Computed values

formula	symmetry	theory	remark	result	experiment
orthorhombic intermetallic Ti2Pb	Cmcm	HSE06 hybrid DFT	doubtful: it relaxed to a cell whose proportions differ from the given one's by over 8%	minimum optical phonon frequency ω_min at the Γ point (imaginary modes negative) 75.66 cm-1	-
Ta4WMo	P4/mmm	r2SCAN meta-GGA	-	minimum optical phonon frequency ω_min at the Γ point (imaginary modes negative) 35.02 cm-1	-
trigonal ClCoO6Sr	P312	HSE06 hybrid DFT	-	minimum optical phonon frequency ω_min at the Γ point (imaginary modes negative) 128.5 cm-1	-
Cs2NaZnF6	Fm-3m	HSEsol	-	minimum optical phonon frequency ω_min at the Γ point (imaginary modes negative) -308.9 cm-1	-
Zr6Sn2O	P-3m1	MACE-MPA-0 (machine-learned potential)	-	minimum optical phonon frequency ω_min at the Γ point (imaginary modes negative) 74.67 cm-1	-
Ag2CdVTe4	I-42m	r2SCAN meta-GGA	-	minimum optical phonon frequency ω_min at the Γ point (imaginary modes negative) 32.73 cm-1	-
CaYSeS	R3m	MACE-MPA-0 (machine-learned potential)	-	minimum optical phonon frequency ω_min at the Γ point (imaginary modes negative) 130.4 cm-1	-
tetragonal NOTa	I4_1md	DFT (PBEsol)	-	minimum optical phonon frequency ω_min at the Γ point (imaginary modes negative) 98.43 cm-1; mean phonon thermal conductivity κph at a temperature of 300 K 12.77 W m⁻¹ K⁻¹; κ_lat ⊥ c at 300 K 15.93 W m⁻¹ K⁻¹; lattice thermal conductivity in the c direction at 300 K 6.430 W m⁻¹ K⁻¹; average κL at 300 K (isotopically pure) 12.77 W m⁻¹ K⁻¹	-
rhombohedral INa2O6Sc	R-3	HSE06 hybrid DFT	-	minimum optical phonon frequency ω_min at the Γ point (imaginary modes negative) 70.69 cm-1	-
orthorhombic sodium sulfide (NaS3)	Imm2	r2SCAN meta-GGA	-	minimum optical phonon frequency ω_min at the Γ point (imaginary modes negative) 100.6 cm-1	-
wulfenite (MoO4Pb)	I4_1/a	DFT (PBEsol)	-	minimum optical phonon frequency ω_min at the Γ point (imaginary modes negative) 62.73 cm-1; mean phonon thermal conductivity κph at a temperature of 300 K 1.346 W m⁻¹ K⁻¹; κ_lat ⊥ c at 300 K 1.410 W m⁻¹ K⁻¹; average κL at 300 K (isotopically pure) 1.349 W m⁻¹ K⁻¹	thermal conductivity = 1.5 W/(m K) (295 K, quoted from Pinnow et al.), thermal conductivity = 1.5 W/(m K) (same along a and c)
rhombohedral intermetallic SrCaPt3Zn	R3m	PET-OMAD-S (machine-learned potential)	-	minimum optical phonon frequency ω_min at the Γ point (imaginary modes negative) 78.22 cm-1	-